{"compound": "CsSrP (cesium strontium phosphide)", "space_group": "P4/nmm", "method": "r2SCAN+rVV10", "K/μ": 2.33, "speed of longitudinal sound waves [km/s]": 3.06, "transverse elastic wave velocity vt [km/s]": 1.60, "average sound velocity [km/s]": 1.79, "characteristic Debye temperature Θ [K]": 158, "minimum lattice thermal conductivity [W/(m·K)]": 0.31}
{"compound": "Mn(BF4)2", "space_group": "Pnma", "method": "r2SCAN+U", "electron effective mass along [010] [m_e]": 18}
{"compound": "Nb5Te4(110) (I4/m)/Y2O3(110) (Ia-3) interface", "method": "r2SCAN+rVV10 with HSE06 band edges", "remark": "this method failed a lab check: a barrier's change between two metals on one substrate", "ΦBn [eV]": 2.06, "ΦBp [eV]": 3.62}
{"compound": "DyAsTe", "space_group": "Pnma", "method": "r2SCAN+rVV10", "remark": "4f moments left out", "net magnetic moment μ [μB/atom]": 0.00}
{"compound": "Cs2NaLaCl6 (cesium sodium lanthanum chloride)", "space_group": "C2/m", "measured": "Cs2NaLaCl6 (ideal cryolite (elpasolite), cubic, Fm-3m): formation enthalpy -2391 kJ/mol (single crystal, 298 K, solution calorimetry with thermochemical cycle)", "method": "r2SCAN+rVV10", "formation energy [eV atom⁻¹]": -2.53}
{"compound": "alpha-Gd2Mo3O12", "measured": "Gd2Mo3O12 (phase not stated): density 4.58 g/cm³ (single crystal)", "method": "r2SCAN meta-GGA", "shear modulus μ [GPa]": 29.4, "tensile modulus [GPa]": 78.2, "Poisson's ratio": 0.33, "mass density [g cm⁻³]": 5.64, "bulk modulus of elasticity [GPa]": 74.8, "elastic anisotropy (universal index)": 0.88}
{"compound": "beta-cristobalite-type GeO2", "space_group": "I-42d", "system": "ion: H, by: interstitial, directions: 3", "method": "HSE06 (on a learned potential's structures, which DFT didn't relax again where its forces were small, with any size correction from that potential's own relaxations, and in HSE06's lattice)", "remark": "here with no correction for the supercell's size", "HSE06 hydrogen interstitial migration energy for three-dimensional diffusion [eV]": 0.51}
{"compound": "HoCo4B (holmium cobalt boride)", "space_group": "P6/mmm", "method": "r2SCAN meta-GGA", "elastic tensor component C11 [GPa]": 262, "elastic tensor component C12 [GPa]": 119, "elastic tensor component C13 [GPa]": 114, "elastic tensor component C33 [GPa]": 326, "elastic tensor component C44 [GPa]": 76.0}
{"compound": "BaPb5S6", "space_group": "C2/m", "method": "r2SCAN shifted to the HSE06 gap + spin-orbit coupling", "calculated offset of the absorption onset above the band gap [eV]": 0.20, "optical absorption edge at 10 μm⁻¹ (direct transitions only) [eV]": 1.75, "589 nm absorption coefficient due to k-conserving transitions [per μm]": 20, "limiting efficiency of a 0.5-micrometre-thick solar cell based on the direct absorption spectrum [%]": 27.5}
{"compound": "I4/mmm In(101) on I4/mcm Nb5Si3(101)", "method": "r2SCAN+rVV10", "separation work [J/m2]": 2.51, "shortest nearest-neighbor distance across the interface [angstrom]": 2.80, "contact potential difference [eV]": 0.308}
{"compound": "Mg-Pd-Zn-Sn compound MgPd4Zn2Sn", "space_group": "P4/mmm", "system": "Sn-119 Mossbauer data", "method": "r2SCAN meta-GGA", "chemical isomer shift of tin relative to SnO2 or CaSnO3 [mm/s]": 1.39, "Mössbauer quadrupole splitting of tin [mm/s]": -0.11, "main component Vzz of the EFG tensor at Sn [×10²¹ V/m²]": 1.29, "asymmetry parameter η of the Sn EFG tensor": 0.00}
{"compound": "Fr5HBr4", "space_group": "I4/m", "method": "optPBE-vdW", "formation energy [eV atom⁻¹]": -1.61}